V3SiC (Cmcm) was studied in DFT-r2SCAN, where its rms atomic displacement of vanadium per Cartesian direction at 0 K equals 0.038 Å, its rms atomic displacement of silicon per Cartesian direction at 0 K equals 0.044 Å and its rms atomic displacement of carbon per Cartesian direction at 0 K equals 0.050 Å.
Within DFT-r2SCAN, BiGa5Ba5 (#187) is found to have a Bader volume averaged over Ba sites of 30.5 Å3, a Bader volume averaged over Ga sites of 26.5 Å3 and a Bader volume averaged over Bi sites of 60.8 Å3.
In3Rh3Mg (#166) was studied in DFT-r2SCAN, where its abs. cross section per particle volume (small sphere in water, 400–700 nm) equals 26 μm²/μm³ and its abs. cross section per particle volume (small sphere in water, 700–1350 nm) equals 5.4 μm²/μm³.
Mg on Y's site in YOF (Pnma) (in the growth that favours it most) was studied in r2SCAN with HSE06 band edges (remark: further charges may be stable), where its formation energy in the 0 charge state with the Fermi level at the valence band maximum equals 2.30 eV and its formation energy in the -1 charge state with the Fermi level at the valence band maximum equals 3.73 eV.
Substitutional O on the Te site in digallium pentatelluride (Ga2Te5) (#87) (Wyckoff position 8h (0.19, 0.33, 0), at the chemical potential limit most favourable to the defect) was studied in r2SCAN+rVV10 with HSE06 band edges, where its defect formation energy at mid-gap equals 1.67 eV.
C34H32CoN6O6 (#2) was studied in r2SCAN+rVV10, where its elastic tensor component C11 equals 27.4 GPa, its elastic tensor component C12 equals 13.7 GPa, its elastic tensor component C13 equals 16.1 GPa, its elastic tensor component C22 equals 24.7 GPa, its elastic tensor component C23 equals 19.0 GPa and its elastic tensor component C33 equals 37.0 GPa.
Within DFT-HSE06, Ga6AlN3P4 (R3m) is found to have a calculated E_gap (HOMO-LUMO) of 0.000 eV.
Holes in AsOF (Cc) was studied in HSE06 + spin-orbit coupling, where its maximum PF/τ at 300 K equals 13 ×10¹⁰ W/(m K² s), its maximum PF/τ at 600 K equals 25 ×10¹⁰ W/(m K² s) and its maximum PF/τ at 900 K equals 37 ×10¹⁰ W/(m K² s).
Within DFT-r2SCAN, In2Cu2PtPdTi2 (#115) is found to have an abs. cross section per particle volume (small sphere in water, 400–700 nm) of 12 μm²/μm³ and an abs. cross section per particle volume (small sphere in water, 700–1350 nm) of 5.2 μm²/μm³.
Within r2SCAN+D3(BJ)-ATM, V2Ag2MgBaO8 (#147) is found to have an average volume per atom of 13 Å3/atom.
ZnBaGe (#129) was studied in DFT-r2SCAN, where its unit-cell parameter a equals 4.558 Å, its c equals 7.659 Å, its density ρ equals 5.746 g cm⁻³, its average nearest-neighbor distance equals 2.900 Å and its mean separation ⟨d⟩ between zinc and its 4 closest neighbors equals 2.695 Å.
Within r2SCAN+D4, the (10-10) surface of TeS (P3121) is found to have a surface ionization potential of 5.2 eV.
Interstitial Zr in RbZr2(PO4)3 (R-3c) was studied in r2SCAN with HSE06 band edges (remark: further charges may be stable), where its no. of unpaired electrons for defect charge +4 equals 0.00, its no. of unpaired electrons for defect charge +3 equals 1, its no. of unpaired electrons for defect charge +1 equals 1 and its no. of unpaired electrons for defect charge 0 equals 0.00.
Within MACE-MPA-0 (machine-learned potential), Al4IrNiLu2 (#38) (-1.5% (010) biaxial strain) is found to have a strain energy per atom of 3.598 meV/atom and a direction-averaged in-plane stress σ_ip (positive for tension) of -2.268 GPa.
ReK3O4 (#121) was studied in r2SCAN shifted to the HSE06 gap, where its direct-transition absorption onset at α = 1 × 10⁴ cm⁻¹ equals 3.47 eV, its calculated offset of the absorption onset above the band gap equals 0.03 eV, its direct-transition absorption onset at α = 10 × 10⁴ cm⁻¹ equals 3.54 eV, its linear absorption coefficient (direct transitions, 589 nm) equals 0.00 per μm and its limiting efficiency of a 0.5-micrometre-thick solar cell based on the direct absorption spectrum equals 1.4 %.
Zr4Ru2In5 (P2/m) was studied in DFT-r2SCAN, where its In 5p orbital occupancy per atom equals 2.1 and its centre of gravity of the occupied In 5p states with respect to the Fermi energy equals -2.77 eV.
Pb2Ag5O6 (#162) was studied in DFT-r2SCAN, where its G equals 18.3 GPa, its Young's modulus equals 51.8 GPa, its Poisson ratio equals 0.42, its density ρ equals 8.80 g cm⁻³, its bulk modulus under hydrostatic loading equals 104 GPa and its universal anisotropic index equals 2.5.
L12 Ag3Mg (#221) was studied in r2SCAN, from the Fermi surface, where its average plasma frequency ω_p equals 8.84 eV.
stannite SnHgCu2S4 (uniaxial strain ∥ [100]: -2.4%) was studied in DFT-HSE06, where its calculated energy band gap equals 0.8 eV. When unstrained SnHgCu2S4 (I-42m) is measured, the optical gap is 0.9 eV (at an unstated temperature).
Within r2SCAN+rVV10, the RbDyO2(10-14) [R-3m]/ZnS(110) [F-43m] interface is found to have an interfacial work of separation of 0.684 J/m^2, a minimum distance across the interface d_min of 1.95 Å and an interface dipole potential step ΔV of -2.62 eV.
A S vacancy defect in Bi2Se2S (#62) was studied in r2SCAN+rVV10 with HSE06 band edges, where its free-to-bound emission linewidth at 300 K (hole capture in charge state 0) equals 0.36 eV.
Within DFT-r2SCAN, Ba2SrC6F5 (P-6m2) is found to have a difference in reflectivity between polarization directions at a wavelength of 633 nm of 72 points, a ⟨ε_2^inter⟩ (λ = 800–2500 nm) of 0.1, a volume-normalized absorption cross-section of a small spherical particle in water, averaged over λ = 700–1350 nm of 41.5 μm² per μm³ and a volume-normalized absorption cross-section of a small spherical particle in water, averaged over λ = 400–700 nm of 3.3 μm² per μm³.
Within HSE06 + spin-orbit coupling, holes in GaAl2(PO4)3 (C2) (remark: The holes are so heavy that they may hop rather than move in bands, which the calculation assumes) is found to have a Seebeck coefficient α for a doping density of 1e+18/cm³ at 900 K of 874 uV/K, a Seebeck coefficient α for a doping density of 1e+19/cm³ at 900 K of 675 uV/K, a Seebeck coefficient α for a doping density of 1e+20/cm³ at 900 K of 477 uV/K and a Seebeck coefficient α for a doping density of 1e+21/cm³ at 900 K of 279 uV/K.
Within r2SCAN + spin-orbit coupling, CB electrons in alpha-magnesium pyrovanadate (remark: The electrons are so heavy that they may hop rather than move in bands, which the calculation assumes) is found to have a Seebeck coefficient α for a doping density of 1e+18/cm³ at 900 K of -906 uV/K, a Seebeck coefficient α for a doping density of 1e+19/cm³ at 900 K of -707 uV/K, a Seebeck coefficient α for a doping density of 1e+20/cm³ at 900 K of -509 uV/K and a Seebeck coefficient α for a doping density of 1e+21/cm³ at 900 K of -310 uV/K.